Calculated properties

| Crystal | Space group | Case | Method | Remark | Result | experiment |
|---|---|---|---|---|---|---|
| Ba₄RhIn | C2/c, #15 | - | r2SCAN | - | density of states at the Fermi level 0.50 per eV per atom | - |
| Y₄CoGe₈ | Pmm2, #25 | - | r2SCAN | - | magnetization M 0.00 Bohr magnetons per atom | - |
| hexagonal YGa₂(10-11) contact on monoclinic ScAl₃N₄(010) [wurtzite (11-20)] | - | - | r²SCAN+rVV10 with HSE06 band edges | this method failed a lab check: a barrier's change between two metals on one substrate | n-SBH 2.09 eV; p-SBH 2.95 eV | - |
| RbTi₂(PO₄)₃ | R-3c, #167 | - | r2SCAN | - | electron effective mass m* 9.80 m_0 | - |
| HfW₂Si₂C₅ | R3m, #160 | - | PET-OMat-S (machine-learned potential) | - | lowest zone-center optical phonon frequency (negative if imaginary) 38.82 1/cm | - |
| Ca2Rh3Sb | R-3m | - | r2SCAN | - | EFG V_zz (Ca) -0.42 ×10²¹ V/m²; asymmetry parameter η of the Ca EFG tensor 0.00; abs(C_Q) for Ca 0.414 MHz; frequency of the uppermost Ca NQR line 0.089 MHz; EFG V_zz (Rh) -5.49 ×10²¹ V/m²; asymmetry parameter η of the Rh EFG tensor 0.03 | - |
| ordered Mg₀.₅Hg₀.₅Se | Cm, #8 | - | r²SCAN+rVV10 | - | electron effective mass along the b axis 0.12 m_0; electron effective mass at 10° from the c axis 0.14 m_0; electron eff. mass (10° off the (100) normal) 0.15 m_0 | - |
| C₁₈H₁₀Ca₂CuO₁₄ | P-1, #2 | - | r²SCAN+rVV10 | - | band-gap shift per unit pressure 6.7 meV/GPa; calculated bandgap volume deformation potential α_V -0.17 eV; calculated direct-gap volume deformation potential a_V 0.78 eV; B 25.8 GPa | - |
| Cu₂OsCl₆ | R-3, #148 | - | HSE06 | - | calculated E_g (monolayer) 1.26 eV | - |
| PdGeS | Pca2₁, #29 | at 600 K | r2SCAN | - | median phonon MFP for thermal transport 54 nm; median group velocity v_g of the heat carriers 2.7 km s⁻¹; median relaxation time τ of the heat carriers 16 ps | - |
| Rb₂N₃I | P4/mbm, #127 | Se-on-N substitution (SeN) (5-fold site), 1 in 12 | r²SCAN0 | doubtful | calculated largest eigenvalue gap in the neighborhood of the Fermi level 2.663 eV | - |
| Ti5S4 | I4/m | - | r2SCAN | - | compression modulus 102 GPa | - |
| Ca₆As₂ON | P4/mmm, #123 | - | r2SCAN | - | mean Bader effective charge Q_B of Ca 1.35 e; mean Bader effective charge Q_B of As -2.26 e; mean Bader effective charge Q_B of O -1.55 e; mean Bader effective charge Q_B of N -2.04 e | - |
| Pb₃Mn₂PaO₉ | P-3m1, #164 | - | r²SCAN+U | - | site-projected magnetic moment of Mn 3.04 Bohr magnetons | - |
| Zn₃Ta₂O₈ | C2/c, #15 | - | an optimally tuned hybrid with spin-orbit coupling | - | calculated band gap E_g 6.21 eV | band gap 4.5 eV (powder, UV-Vis diffuse reflectance) |
| P4/mmm TiAl(110) on I-42d CuAlTe2(110) | - | - | r²SCAN+rVV10 with HSE06 band edges | this method failed a lab check: a barrier's change between two metals on one substrate | n-SBH 1.18 eV; p-SBH 0.930 eV | - |